Computed values

Compound & Symmetry & Case & experimental value & Method & Result \\
\hline
WC-type NbN & - & +2% (11-20) biaxial strain, out-of-plane dimension fixed & - & DFT (PBEsol) & min. optical phonon freq. at Γ (imag. as negative) 486.2 1/cm \\
HfSnO4 & Cmmm, orthorhombic & +1% strain applied along the [001] axis & - & vdW-DF & min. optical phonon freq. at Γ (imag. as negative) 108.8 1/cm \\
alpha-GeTe & R3m & +1% biaxial strain in the (11-20) plane & - & DFT-LDA & min. optical phonon freq. at Γ (imag. as negative) 72.91 1/cm \\
MgZnTe2 & P6_3mc, hexagonal & - & - & DFT (PBEsol) & min. optical phonon freq. at Γ (imag. as negative) 22.66 1/cm; average κ_L at room temperature 7.308 W/m-K; lattice thermal conductivity κ_⊥ (normal to c) at room temperature 7.691 W/m-K; lattice thermal conductivity parallel to c (300 K) 6.541 W/m-K; isotopically pure lattice thermal conductivity κ_pure at room temperature, averaged over x, y and z 7.508 W/m-K \\
Hf3Nb2S10 & I4/mmm, tetragonal & - & - & MACE-MPA-0 (machine-learned potential) & min. optical phonon freq. at Γ (imag. as negative) -51.50 1/cm \\
Mg3NF3 & Pm-3m, cubic & +1.2% (111) biaxial strain & - & PET-OMAD-S (machine-learned potential) & min. optical phonon freq. at Γ (imag. as negative) 185.0 1/cm; average κ_L at room temperature 16.79 W/m-K; lattice thermal conductivity κ_⊥ (normal to c) at room temperature 16.81 W/m-K; lattice thermal conductivity parallel to c (300 K) 16.74 W/m-K; isotopically pure lattice thermal conductivity κ_pure at room temperature, averaged over x, y and z 17.16 W/m-K \\
zinc-blende AlP & F-43m, cubic & +0.8% (110) biaxial strain & - & DFT-LDA & min. optical phonon freq. at Γ (imag. as negative) 436.4 1/cm \\
BaAlGeH & P3m1, trigonal & under 4 GPa pressure & - & DFT (PBEsol) & min. optical phonon freq. at Γ (imag. as negative) 121.3 1/cm \\
GaAl3N4 & P-4m2, tetragonal & +3% strain applied along the [001] axis & - & PET-OMAD-S (machine-learned potential) & min. optical phonon freq. at Γ (imag. as negative) 170.4 1/cm \\
Al3V2As3 & R32, rhombohedral & - & - & PET-OMat-S (machine-learned potential) & min. optical phonon freq. at Γ (imag. as negative) 57.10 1/cm \\
beta1-Cu3Al & Fm-3m, cubic & +1.6% (001) biaxial strain & - & PET-OMat-S (machine-learned potential) & min. optical phonon freq. at Γ (imag. as negative) 151.0 1/cm \\
TiTaVC2 & R3m & - & - & PET-OMat-S (machine-learned potential) & min. optical phonon freq. at Γ (imag. as negative) 130.8 1/cm \\
Ca3GeAs & Pm-3m, cubic & - & - & DFT (PBEsol) & min. optical phonon freq. at Γ (imag. as negative) -29.46 1/cm \\
WMoC & P3m1 & - & - & DFT (PBEsol) & min. optical phonon freq. at Γ (imag. as negative) 169.3 1/cm; phonon resistivity ρ_ph perpendicular to c at room temperature 14.71 micro-ohm cm; c-axis resistivity due to electron-phonon scattering at room temperature 8.644 micro-ohm cm; electron-phonon coupling constant λ 0.491; electronic mean free path at room temperature 6.670 nm \\
MgZnO2 & P-6m2, hexagonal & +2% strain applied along the [1-100] axis & - & PET-OMat-S (machine-learned potential) & min. optical phonon freq. at Γ (imag. as negative) 191.2 1/cm \\
AlB2-type YB2 & - & - & resistivity = 39 μΩ cm (single crystal, in the basal plane, 293 K), resistivity = 39 μΩ cm (300 K) & DFT (PBEsol) & min. optical phonon freq. at Γ (imag. as negative) 355.4 1/cm; phonon resistivity ρ_ph perpendicular to c at room temperature 12.14 micro-ohm cm; c-axis resistivity due to electron-phonon scattering at room temperature 14.90 micro-ohm cm; electron-phonon coupling constant λ 0.381; electronic mean free path at room temperature 10.04 nm \\